Calculations on the (110) surface of PrCd in Pm-3m (ending in PrCd over PrCd) with r2SCAN meta-GGA yield an isotropic surface stress f (tensile positive) of 1.0 N/m.
With r2SCAN meta-GGA, we obtain for Na2TiO3 in C2/c a 1D u<sub>rms</sub>(Na) at 298 K of 0.106 Å, a 1D u<sub>rms</sub>(Ti) at 298 K of 0.077 Å and a 1D u<sub>rms</sub>(O) at 298 K of 0.093 Å.
Calculations on cubic chromium in Im-3m, No. 229 with r2SCAN meta-GGA yield a mean α<sub>L</sub> (1000 K) of 13.3 10⁻⁶/K and a mean α<sub>L</sub> (1300 K) of 13.2 10⁻⁶/K.
With DFT (PBEsol), we obtain for a neutral silicon vacancy (VSi) in cubic NbSi in P2<sub>1</sub>3, No. 198 (supercell size: 32 atoms) a density of states within about 0.4 eV of the Fermi energy of 0.563 states/eV per atom.
With DFT (PBEsol), we obtain for Mn5Ge3 in P63/mcm an intrinsic resistivity at 300 K of 95.0 μΩ-cm. As measured, Mn5Ge3 (P63/mcm) has a resistivity of 245 μΩ cm (single crystal, 320 K, PPMS resistivity).
Calculations on trigonal BaPdPtO<sub>6</sub> in P312, No. 149 with r2SCAN meta-GGA yield a 2p-projected electron count per O site in the occupied bands of 4.9 and a mean energy of the filled oxygen 2p states measured from the valence band edge of -3.00 eV.
Calculations on a (20-1) slab of monoclinic Zr<sub>2</sub>O(AsO<sub>4</sub>)<sub>2</sub> in C2/m, No. 12 (top layer O, then O and As, from the bulk band edges) with HSE06 hybrid DFT yield a VBM depth below vacuum of 9.24 eV.
Calculations on hexagonal YMnCo<sub>3</sub>B in P6/mmm, No. 191 with r2SCAN meta-GGA yield a shortest Co–B distance of 2.05 Å, a shortest Mn–Co distance of 2.51 Å, a shortest Y–Co distance of 2.92 Å and a shortest Y–Mn distance of 2.94 Å.
With r2SCAN+rVV10, we obtain for ThTe2I2 in C2/m (at 300 K) a third- to second-order force ratio F<sub>3</sub>/F<sub>2</sub> in percent at classical thermal displacements of 21, a four-phonon percentage of the total scattering rate of heat-carrying phonons of 13 and a percent of lattice heat conduction due to interband phonon tunneling of 7.
Calculations on tetragonal Y<sub>2</sub>MnO<sub>2</sub>Se<sub>2</sub> in P-4m2, No. 115 with r2SCAN and HSE06 (remark: signs depend on the cell's orientation) yield a piezoelectric strain tensor component d<sub>15</sub> of 15.8 pC/N and a piezoelectric strain tensor component d<sub>31</sub> of 0.2 pC/N.
With r2SCAN+rVV10, we obtain for R-3m Bi(01-12) on Cmcm CaSO4(001) a shortest nearest-neighbour distance across the interface of 3.05 Å and a dipole-induced potential shift at the interface of 0.0277 eV.
With r2SCAN meta-GGA, we obtain for trigonal NiPtIrO<sub>6</sub> in P-31c, No. 163 a theoretical SOC-corrected band gap of 0.00 eV.